Crystal	Symmetry	System	experimental value	Functional	Remark	Result
nickel hydroxide (Ni(OH)2)	#8	-	Ni(OH)2 (P-3m1): volume = 7.80 Å³/atom (293 K, diffraction)	r²SCAN+U	-	volume 7.5 Å³/atom
Zr8In4Zn3Ga	#139	-	-	PET-OMat-S (machine-learned potential)	without LO-TO splitting	highest zone-center phonon 227 cm-1
Ge3C	#156	-	-	LDA	-	transverse speed of sound in a polycrystal 3.187 km/s; elastic Debye temperature 416.3 K
φ-AgIn2	-	ε_biax = -2% in the (001) plane	unstrained AgIn2 (I4/mcm): volume = 22.17 Å³/atom (diffraction)	PET-MAD-S 1.6 (machine-learned potential)	-	volume 22.1 Å³/atom
Fe2CoGe	#123	-	-	r²SCAN	-	reflectance (450 nm) 51 %; reflectance (550 nm) 57 %; reflectance (633 nm) 59 %; reflectance (650 nm) 61 %
Ta3W2	#139	-	-	r²SCAN	-	absorption of a small sphere in water (400 to 700 nm) 13 μm²/μm³; absorption of a small sphere in water (700 to 1350 nm) 5.9 μm²/μm³
K2Ag2GeSe4	#70	-	-	r²SCAN+rVV10	-	gap slope with pressure -18.5 meV/GPa; calculated gap slope with log volume 0.50 eV; calculated least direct gap slope with log volume -0.13 eV; hydrostatic bulk modulus 26.9 GPa
antimony sulfate (Sb2(SO4)3)	#14	native O interstitial	-	r²SCAN with HSE06 band edges	-	transition level above valence band (-1/-2) 1.89 eV; transition level below conduction band (-1/-2) 3.69 eV
Ti3Pt	Pm-3n	+0.75% shear strain between [110] and [001]	-	MEAM (force field)	-	energy relative to the unstrained cell 0.098 meV/atom; shear stress 0.255 GPa
LaMg12	#139	-	-	r²SCAN	-	resistivity times mean free path along worst axis 29.1 ×10⁻¹⁶ Ω m²
GaGeTe	R-3m	-	-	r²SCAN+D4	-	exfoliation energy 14.0 meV/Å²
Pt6CdSn	P4/mmm	-	-	r²SCAN	-	resistivity times mean free path along worst axis 11.7 ×10⁻¹⁶ Ω m²
LaCo2Ga	R-3m	-	-	r²SCAN	-	largest spin moment within a sphere 1.72 μB
NdBi2O4Cl	#123	-	-	r²SCAN	-	highest polar longitudinal frequency 529 cm-1
silver gallium oxide (AgGaO2)	#122	under uniaxial strain of -2.4% in the [110] direction	unstrained AgGaO2 (Pna21): volume = 13.59 Å³/atom (293 K, diffraction)	r²SCAN	-	volume 13.5 Å³/atom
CaNi2O4	#141	-	-	r²SCAN+U	-	electron mass (in the ab plane) 0.91 m_e; electron mass (along c) 2.4 m_e